titanium trialuminide (P4/mmm, #123); MACE-MPA-0 (machine-learned potential); formation energy: -0.19 eV per atom [measured: TiAl3 (I4/mmm): formation enthalpy = -147.7 kJ/mol (298 K, direct reaction calorimetry)]
Rb1 Sb1 (P2$_1$2$_1$2$_1$, #19); HSEsol; formation energy: -0.49 eV per atom [measured: formation enthalpy = -100 kJ/mol (298.15 K, National Bureau of Standards selected value)]
N1 O1 Se2 Tb3 (C2/m, #12); r2SCANh; formation energy: -2.62 eV per atom
Al2 Ti1 (I4/mmm, #139); GGA-PBE; formation energy: -0.25 eV per atom
Bi3 Cl1 F4 O2 (P$\bar{1}$, #2); r2SCAN+rVV10; formation energy: -2.04 eV per atom
TeO2 (P-421m); r2SCAN+D4; formation energy: -1.08 eV per atom [measured: TeO2 (P41212): formation enthalpy = -77.1 kcal/mol (298 K)]
Ca(SCN)Cl (Pnma); r2SCAN+rVV10; formation energy: -1.20 eV per atom
Fe1 O8 S2 Tl1 (R$\bar{3}$, #148); r2SCAN+U; formation energy: -1.59 eV per atom
CoSeO4·H2O (C2/c); r2SCAN+U; formation energy: -1.07 eV per atom
Lu2NiHfO6 (P21/c); r2SCAN+U; formation energy: -3.33 eV per atom
YCo2B6 (Immm); GGA-PBE; formation energy: -0.48 eV per atom
yttrium monosilicide (Pnma, #62); r²SCAN; formation energy: -0.90 eV per atom [measured: YSi (Cmcm): formation enthalpy = -135 kJ/mol (298 K)]
inverse Heusler Fe$_2$RhGe; r²SCAN; formation energy: -0.22 eV per atom
Ag1 Cl2 Cu1 (R3m, #160); r2SCAN+rVV10; formation energy: -0.61 eV per atom
As1 Mn1 Pb1 (P4/nmm, #129); GGA-PBE; formation energy: -0.02 eV per atom
Br4 Hg2 I2 Zn1 (C222, #21); r2SCAN+rVV10; formation energy: -0.60 eV per atom